Computed values

cadmium chloride/zirconium nitride iodide bilayer was studied in HSE06 with r2SCAN's spin-orbit shift, where its calculated lower sheet's gap equals 1.17 eV and its calculated upper sheet's gap equals 5.39 eV.
C32H28Co3N6O10 [P-1] was studied in r2SCAN+rVV10, where its electrons per atom (filled shells, N 2p) equals 3.3, its band centre from the valence band top (filled shells, N 2p) equals -6.09 eV, its electrons per atom (filled shells, H 1s) equals 0.6, its band centre from the valence band top (filled shells, H 1s) equals -7.09 eV, its electrons per atom (filled shells, Co 3d) equals 7.2 and its band centre from the valence band top (filled shells, Co 3d) equals -2.15 eV.
PdRh2Te6 [P-31m] was studied in r2SCAN+rVV10, where its reflectance (450 nm) equals 59 %, its reflectance (550 nm) equals 59 %, its reflectance (633 nm) equals 61 % and its reflectance (650 nm) equals 60 %.
Hf2Fe3Sn [P63/mmc] was studied in r2SCAN, where its field gradient Vzz (Sn) equals -6.64 ×10²¹ V/m² and its field gradient's asymmetry (Sn) equals 0.00.
Y3Pt2Si4 [C2/m] was studied in r2SCAN, where its mean Bader charge (Y) equals 1.80 e, its mean Bader charge (Pt) equals -2.24 e and its mean Bader charge (Si) equals -0.23 e.
Tutton salt Rb2Mg(SO4)2·6H2O was studied in r2SCAN, where its bulk modulus equals 27 GPa.
Within rVV10, Cr5Co3 [Cmmm] (remark: doubtful: it includes the strain energy of another functional's geometry) is found to have a formation energy of 0.11 eV/atom.
Sr4FeMoO8 [C2/m] was studied in r2SCAN+U, where its bulk over shear modulus equals 1.92, its longitudinal sound speed equals 6.48 km/s, its transverse sound speed equals 3.59 km/s, its mean sound speed equals 4.00 km/s, its Debye temperature equals 495 K and its minimum lattice thermal conductivity equals 1.3 W/(m K).
FeSc(AsO4)2 [I-4m2] was studied in r2SCAN+U and HSE06, where its elastic constant (C11) equals 262 GPa, its elastic constant (C12) equals 70.9 GPa, its elastic constant (C13) equals 129 GPa, its elastic constant (C33) equals 366 GPa, its elastic constant (C44) equals 79.3 GPa and its elastic constant (C66) equals 40.3 GPa.
Within r2SCAN+U, Ti2O2Te [I4/mmm] is found to have a bulk modulus of 96 GPa.
A neutral Al vacancy in FeSi-type PdAl (Al-rich chemical potentials) was studied in r2SCAN, where its formation energy equals 2.82 eV.
DyVO4 [I41/amd] was studied in revPBE, where its bulk modulus equals 119 GPa. In the lab, DyVO4 (I41/amd) shows a bulk modulus of 140 GPa (from the elastic constants).
C15H13ClN2O [P21] was studied in HSE06, where its calculated band gap equals 4.22 eV.
calcium chromate (100) on top of CaZn2P2(0001) was studied in r2SCAN+rVV10 with HSE06 band edges, where its valence offset (film less substrate) equals -3.29 eV and its conduction offset (film less substrate) equals -1.23 eV.
Within r2SCAN+rVV10, SrAg2Br4 [C2/m] is found to have a distance to the next valence band of 0.02 eV.
Within r2SCAN+U, Cs2NiPuO6 [C2/m] is found to have an effective density of valence states at 300 K of 3.7e+20 per cm³, a distance to the next valence band of its spin of 0.10 eV and a distance to the valence top of the other spin of 0.10 eV.
C12H24Br2N6S3Zn [R3] was studied in r2SCAN+rVV10, where its shear modulus equals 7.1 GPa, its Young's modulus equals 18.5 GPa, its Poisson ratio equals 0.30, its density equals 1.85 g/cm³, its hydrostatic bulk modulus equals 15.0 GPa and its universal anisotropy index equals 0.34.
Within HSE06 + spin-orbit coupling, free holes in Mg2Ga2Se5 [P-3m1] is found to have a Seebeck coefficient at 900 K (doping 1e+18 per cm³) of 662 μV/K, a Seebeck coefficient at 900 K (doping 1e+19 per cm³) of 468 μV/K, a Seebeck coefficient at 900 K (doping 1e+20 per cm³) of 283 μV/K and a Seebeck coefficient at 900 K (doping 1e+21 per cm³) of 139 μV/K.
Within r2SCAN, SrPdGa [P63/mmc] is found to have a calculated band gap of 0.00 eV.
Sr2RhAg [P4/mmm] was studied in r2SCAN, where its volume equals 26.2 Å³/atom.
Within r2SCAN+U, LaMoO4 [P4/nbm] is found to have a quadrupole coupling size (Mo) of 1.34 MHz, a highest NQR line (Mo) of 0.402 MHz, a field gradient Vzz (O) of 4.35 ×10²¹ V/m², a field gradient's asymmetry (O) of 0.50, a quadrupole coupling size (O) of 2.69 MHz and a highest NQR line (O) of 0.773 MHz.
C8H6ClI [P1] was studied in r2SCAN+rVV10, where its nearest neighbours (C–H) equals 1.08 Å, its nearest neighbours (C–C) equals 1.33 Å, its nearest neighbours (C–Cl) equals 1.74 Å and its nearest neighbours (C–I) equals 2.09 Å.
YSnF7 [P21] was studied in r2SCAN (remark: without LO-TO splitting), where its highest zone-center phonon equals 638 cm-1.
Within r2SCAN+rVV10, GST-415 [Immm] is found to have a nearest neighbours (Ge–Te) of 2.93 Å and a nearest neighbours (Sb–Te) of 3.00 Å.